With an estimate of Ce³⁺'s light (PBEsol ΔSCF and a learned potential's force constants, scaled to measurement), we obtain for orthorhombic Ca$_{2}$S$_{4}$Si in Pnma an estimated photon energy of 5d → 4f emission from trivalent cerium of 2.42 eV.

Calculations on trigonal FGa$_{2}$LuMgSe$_{6}$Sr in P312 with an estimate of Ce³⁺'s light (r2SCAN+U ΔSCF and a learned potential's force constants, scaled to measurement) yield an estimated photon energy of 5d → 4f emission from trivalent cerium of 2.19 eV.